Computed values

r2SCAN+rVV10 predicts that rhombohedral Sn5Te6 (space group No. 166) has a G of 13 GPa and a modulus of elasticity of 34 GPa.

r2SCAN predicts that orthorhombic Cu4YSrBaO8 (space group No. 38) has a Sr quadrupolar coupling constant CQ (absolute value) of 34.2 MHz, a highest ν_NQR(Sr) of 5.52 MHz, an electric field gradient Vzz at Y of -2.45 ×10²¹ V/m² and an Y quadrupolar asymmetry parameter ηQ of 0.46.

r2SCAN+rVV10 predicts that monoclinic Sn2PaK3Te6 (space group No. 12) has a mean atomic volume of 36.0 Å³ per atom.

r2SCAN+rVV10 predicts that monoclinic Sn3Ca2SrTe6 (space group No. 12) has a G of 25.1 GPa, a modulus of elasticity of 62.8 GPa, a Poisson coefficient of 0.25, a volumetric mass density of 5.37 g/cc, a bulk modulus of 42.0 GPa and a universal anisotropy factor AU of 1.9.

r2SCAN predicts that La2RhCu3Sn4 (space group P-4m2) has a density of states at the Fermi level with spin-orbit coupling of 0.46 per eV per atom.

r2SCAN predicts that cubic MgSr (space group No. 221) has a net magnetic moment μ of 0.00 μ_B/atom.

HSE06 gives orthorhombic CuS2F (space group No. 20) a calculated band gap Eg of 0.00 eV.

r2SCAN+U gives NiIr2O5 (space group Cmcm) a mean atomic volume of 11.9 Å³ per atom.

r2SCAN gives trigonal TlYS2O8 (space group No. 164) an electron effective mass mn* (density of states) of 0.64 mₑ, an effective conduction band density of states (300 K) of 1.3e+19 cm⁻³, a gap to the next-higher conduction band of 0.59 eV, an effective hole mass of 5.9 mₑ, a m*_DOS,h of 18 mₑ and an effective valence band density of states (300 K) of 1.9e+21 cm⁻³.

r2SCAN predicts that monoclinic BiAc2H3 (space group No. 12) has an electric field gradient Vzz at Bi of 12.0 ×10²¹ V/m², a Bi quadrupolar asymmetry parameter ηQ of 0.24, a Bi quadrupolar coupling constant CQ (absolute value) of 122 MHz and a highest ν_NQR(Bi) of 20.2 MHz.

r2SCAN+rVV10 and HSE06 gives orthorhombic C6H8MnO4S2 (space group No. 18) a highest polar LO phonon frequency of 3093 cm-1.

r2SCAN+rVV10 predicts that triclinic C18H30CoN8O10 (space group No. 2) has an energy offset ΔE to the next same-spin valence band of 0.04 eV and a depth of the opposite-spin valence-band top below the VBM of 0.40 eV.

r2SCAN gives monoclinic Al11FeCa (space group No. 12) a bulk resistivity times mean free path along the axis where the product is largest of 27.3 ×10⁻¹⁶ Ω m².

HLE16 gives tetragonal In2Sr3O6 (space group No. 139) (+1.5% biaxial strain in the (001) plane, other dimensions held) a hole effective mass (harmonic mean over directions) of 1.550 mₑ.

PBE0 predicts that B-V2O5 (space group C2/c) has a calculated band gap Eg of 3.54 eV. In experiments on V2O5 (orthorhombic layered (Pmmn)), the optical gap is 2.3 eV (single crystal, 300 K, transmission EELS).

r2SCAN with HSE06 band edges gives O vacancy in Sr3GeO5 (space group P4/ncc) (site 4c at 0.25 0.25 0.21, in the growth that favours it most) (remark: further charges may be stable) a formation energy (EF = Eg/2) of 0.35 eV.

r2SCAN+rVV10 predicts that Bi2Se3 (space group R-3m) has a largest principal value of the r2SCAN BTE lattice thermal conductivity tensor at 300 K of 2.66 W m-1 K-1.

r2SCAN predicts that triclinic Na2PdSe2O8 (space group No. 2) has a G of 13.8 GPa, a modulus of elasticity of 36.1 GPa, a Poisson coefficient of 0.31, a volumetric mass density of 3.76 g/cc, a bulk modulus of 29.4 GPa and a universal anisotropy factor AU of 1.3.

r2SCAN shifted to the HSE06 gap + spin-orbit coupling gives RbPbAuS2 (space group Cmme) a calculated absorption onset energy minus bandgap of 0.95 eV, a direct absorption onset at α = 10 μm⁻¹ of 2.58 eV, a direct optical absorption coefficient α at λ = 589 nm of 2.9 per μm and an ideal solar cell efficiency η (thickness L = 0.5 μm, direct absorption) of 11.9 %.

MS0 predicts that tetragonal Ga2Sc3Y2N7 (space group No. 107) (remark: doubtful: it includes the strain energy of another functional's geometry) has a formation enthalpy of -1.31 eV per atom.

r2SCAN+U predicts that monoclinic FeLiSiO4 (space group No. 7) has a formation enthalpy of -2.40 eV per atom.

r2SCAN gives orthorhombic Ag2Pt2Sr5 (space group No. 64) a mean Bader effective charge QB of Sr of 1.29 e, a mean Bader effective charge QB of Pt of -1.84 e and a mean Bader effective charge QB of Ag of -1.38 e.

r2SCAN gives orthorhombic Zn3Y3Si (space group No. 44) a bulk resistivity times mean free path along the axis where the product is largest of 47.3 ×10⁻¹⁶ Ω m² and a spin polarization of the current of 6 %.

r2SCAN shifted to the HSE06 gap gives tetragonal Cr2BiAgO8 (space group No. 82) a calculated absorption onset energy minus bandgap of 0.01 eV, a direct absorption onset at α = 10 μm⁻¹ of 2.82 eV, a direct optical absorption coefficient α at λ = 589 nm of 0.00 per μm and an ideal solar cell efficiency η (thickness L = 0.5 μm, direct absorption) of 11.4 %.